According to r2SCAN, tetragonal ordered ZnGe0.5Si0.5P2 (#82) has a maximum phonon frequency of 488 cm^-1, a zone-center wavenumber νLO of the highest longitudinal mode of 487 cm^-1, a centroid of the phonon DOS of 267 cm^-1, a Debye temperature from the mean phonon frequency of 512 K, a largest phonon band gap of 61 cm^-1 and a zero-point vibrational energy (ZPVE) of 49.6 meV per atom.

At the r2SCAN level, beta-Y2NCl3 shows a maximum phonon frequency of 609 cm^-1, a centroid of the phonon DOS of 226 cm^-1, a Debye temperature from the mean phonon frequency of 434 K, a largest phonon band gap of 63 cm^-1, a zero-point vibrational energy (ZPVE) of 42.1 meV per atom and a gravimetric heat capacity at constant volume (298 K) of 0.446 J g⁻¹ K⁻¹.

According to r2SCAN, Pd5ZnP (P4/mmm) has a maximum phonon frequency of 333 cm^-1, a centroid of the phonon DOS of 159 cm^-1, a Debye temperature from the mean phonon frequency of 305 K, a largest phonon band gap of 33 cm^-1, a zero-point vibrational energy (ZPVE) of 29.5 meV per atom and a gravimetric heat capacity at constant volume (298 K) of 0.262 J g⁻¹ K⁻¹.

According to r2SCAN, cubic zinc sulphide has a maximum phonon frequency of 342 cm^-1, a zone-center wavenumber νLO of the highest longitudinal mode of 342 cm^-1, a centroid of the phonon DOS of 214 cm^-1, a Debye temperature from the mean phonon frequency of 411 K, a largest phonon band gap of 61 cm^-1 and a zero-point vibrational energy (ZPVE) of 39.9 meV per atom. Experiment gives ZnS (F-43m) a zone-centre LO phonon of 350 cm⁻¹ (sphalerite, 298 K, natural grains in sulfide ore, Raman) and a Debye temperature of 339 K (calorimetric, low-temperature heat capacity).

According to r2SCAN, BaPr2CuO5 (P4/mbm) has a maximum phonon frequency of 643 cm^-1, a centroid of the phonon DOS of 265 cm^-1, a Debye temperature from the mean phonon frequency of 508 K, a largest phonon band gap of 0 cm^-1, a zero-point vibrational energy (ZPVE) of 49.3 meV per atom and a gravimetric heat capacity at constant volume (298 K) of 0.340 J g⁻¹ K⁻¹.

According to r2SCAN, O3-NaScO2 has a maximum phonon frequency of 659 cm^-1, a zone-center wavenumber νLO of the highest longitudinal mode of 659 cm^-1, a centroid of the phonon DOS of 332 cm^-1, a Debye temperature from the mean phonon frequency of 638 K, a largest phonon band gap of 0 cm^-1 and a zero-point vibrational energy (ZPVE) of 61.8 meV per atom.

According to r2SCAN, orthorhombic Na2B2S5 (#62) has a maximum phonon frequency of 982 cm^-1, a centroid of the phonon DOS of 309 cm^-1, a Debye temperature from the mean phonon frequency of 593 K, a largest phonon band gap of 317 cm^-1, a zero-point vibrational energy (ZPVE) of 57.5 meV per atom and a gravimetric heat capacity at constant volume (298 K) of 0.789 J g⁻¹ K⁻¹.

At the r2SCAN level, cubic ordered Hf0.125Ti0.875N (#225) shows a maximum phonon frequency of 668 cm^-1, a centroid of the phonon DOS of 380 cm^-1, a Debye temperature from the mean phonon frequency of 728 K, a largest phonon band gap of 188 cm^-1, a zero-point vibrational energy (ZPVE) of 70.6 meV per atom and a gravimetric heat capacity at constant volume (298 K) of 0.476 J g⁻¹ K⁻¹.

According to r2SCAN, CaAu2Ge2 (I4/mmm) has a maximum phonon frequency of 252 cm^-1, a centroid of the phonon DOS of 113 cm^-1, a Debye temperature from the mean phonon frequency of 216 K, a largest phonon band gap of 65 cm^-1, a zero-point vibrational energy (ZPVE) of 20.9 meV per atom and a gravimetric heat capacity at constant volume (298 K) of 0.209 J g⁻¹ K⁻¹.

At the r2SCAN level, Ag2GeS3 (Imm2) (remark: may be too low, without LO-TO splitting) shows a maximum phonon frequency of 441 cm^-1.

According to r2SCAN, BiCuZrS4 (Imma) has a maximum phonon frequency of 339 cm^-1, a centroid of the phonon DOS of 180 cm^-1, a Debye temperature from the mean phonon frequency of 344 K, a largest phonon band gap of 0 cm^-1, a zero-point vibrational energy (ZPVE) of 33.4 meV per atom and a gravimetric heat capacity at constant volume (298 K) of 0.329 J g⁻¹ K⁻¹.

At the r2SCAN+U level, tetragonal Cs2VF4 (#139) shows a maximum phonon frequency of 452 cm^-1, a zone-center wavenumber νLO of the highest longitudinal mode of 449 cm^-1, a centroid of the phonon DOS of 191 cm^-1, a Debye temperature from the mean phonon frequency of 367 K, a largest phonon band gap of 14 cm^-1 and a zero-point vibrational energy (ZPVE) of 35.6 meV per atom.

According to r2SCAN+rVV10, monoclinic CrSb2S6 (#12) has a maximum phonon frequency of 372 cm^-1, a centroid of the phonon DOS of 209 cm^-1, a Debye temperature from the mean phonon frequency of 401 K, a largest phonon band gap of 0 cm^-1, a zero-point vibrational energy (ZPVE) of 38.9 meV per atom and a gravimetric heat capacity at constant volume (298 K) of 0.418 J g⁻¹ K⁻¹.

At the r2SCAN level, cubic V3Ga2N (#213) shows a maximum phonon frequency of 612 cm^-1, a centroid of the phonon DOS of 275 cm^-1, a Debye temperature from the mean phonon frequency of 528 K, a largest phonon band gap of 198 cm^-1, a zero-point vibrational energy (ZPVE) of 51.2 meV per atom and a gravimetric heat capacity at constant volume (298 K) of 0.415 J g⁻¹ K⁻¹.

At the r2SCAN level, rhombohedral Cs2Zr(IO3)6 (#148) shows a maximum phonon frequency of 871 cm^-1, a centroid of the phonon DOS of 321 cm^-1, a Debye temperature from the mean phonon frequency of 615 K, a largest phonon band gap of 219 cm^-1, a zero-point vibrational energy (ZPVE) of 59.6 meV per atom and a gravimetric heat capacity at constant volume (298 K) of 0.377 J g⁻¹ K⁻¹.

According to r2SCAN+rVV10, BaMnSb2 (I4/mmm) (remark: has imaginary modes; may be too low, without LO-TO splitting) has a maximum phonon frequency of 212 cm^-1.

According to r2SCAN+rVV10, monoclinic Sb2OSeS (#12) has a maximum phonon frequency of 649 cm^-1 and a zone-center wavenumber νLO of the highest longitudinal mode of 621 cm^-1.

At the r2SCAN level, rhombohedral EuGa2As2O7 (#155) shows a maximum phonon frequency of 981 cm^-1, a zone-center wavenumber νLO of the highest longitudinal mode of 981 cm^-1, a centroid of the phonon DOS of 343 cm^-1, a Debye temperature from the mean phonon frequency of 657 K, a largest phonon band gap of 201 cm^-1 and a zero-point vibrational energy (ZPVE) of 63.7 meV per atom.

At the r2SCAN level, B2 cobalt monosilicide shows a maximum phonon frequency of 421 cm^-1, a centroid of the phonon DOS of 263 cm^-1, a Debye temperature from the mean phonon frequency of 504 K, a largest phonon band gap of 0 cm^-1, a zero-point vibrational energy (ZPVE) of 48.8 meV per atom and a gravimetric heat capacity at constant volume (298 K) of 0.498 J g⁻¹ K⁻¹. Experiment gives CoSi (phase not stated) a Debye temperature of 625 K (from elastic constants, calculated from measured elastic constants).

At the r2SCAN level, monoclinic Ca2ZnMoO6 (#14) shows a maximum phonon frequency of 788 cm^-1, a centroid of the phonon DOS of 333 cm^-1, a Debye temperature from the mean phonon frequency of 639 K, a largest phonon band gap of 73 cm^-1, a zero-point vibrational energy (ZPVE) of 61.9 meV per atom and a gravimetric heat capacity at constant volume (298 K) of 0.584 J g⁻¹ K⁻¹.

According to r2SCAN, rhombohedral Ba3ScIrO6 (#167) has a maximum phonon frequency of 596 cm^-1, a zone-center wavenumber νLO of the highest longitudinal mode of 596 cm^-1, a centroid of the phonon DOS of 283 cm^-1, a Debye temperature from the mean phonon frequency of 542 K, a largest phonon band gap of 9 cm^-1 and a zero-point vibrational energy (ZPVE) of 52.6 meV per atom.

According to r2SCAN, tetragonal EuOs2P2 (#139) has a maximum phonon frequency of 417 cm^-1, a centroid of the phonon DOS of 208 cm^-1, a Debye temperature from the mean phonon frequency of 399 K, a largest phonon band gap of 133 cm^-1, a zero-point vibrational energy (ZPVE) of 38.7 meV per atom and a gravimetric heat capacity at constant volume (298 K) of 0.188 J g⁻¹ K⁻¹.

According to r2SCAN, tetragonal CsIn3 (#119) has a maximum phonon frequency of 193 cm^-1, a zone-center wavenumber νLO of the highest longitudinal mode of 193 cm^-1, a centroid of the phonon DOS of 81 cm^-1, a Debye temperature from the mean phonon frequency of 155 K, a largest phonon band gap of 15 cm^-1 and a zero-point vibrational energy (ZPVE) of 15.0 meV per atom.

According to r2SCAN, MgRuSn4 (I4/mcm) has a maximum phonon frequency of 281 cm^-1, a centroid of the phonon DOS of 140 cm^-1, a Debye temperature from the mean phonon frequency of 268 K, a largest phonon band gap of 38 cm^-1, a zero-point vibrational energy (ZPVE) of 26.0 meV per atom and a gravimetric heat capacity at constant volume (298 K) of 0.239 J g⁻¹ K⁻¹.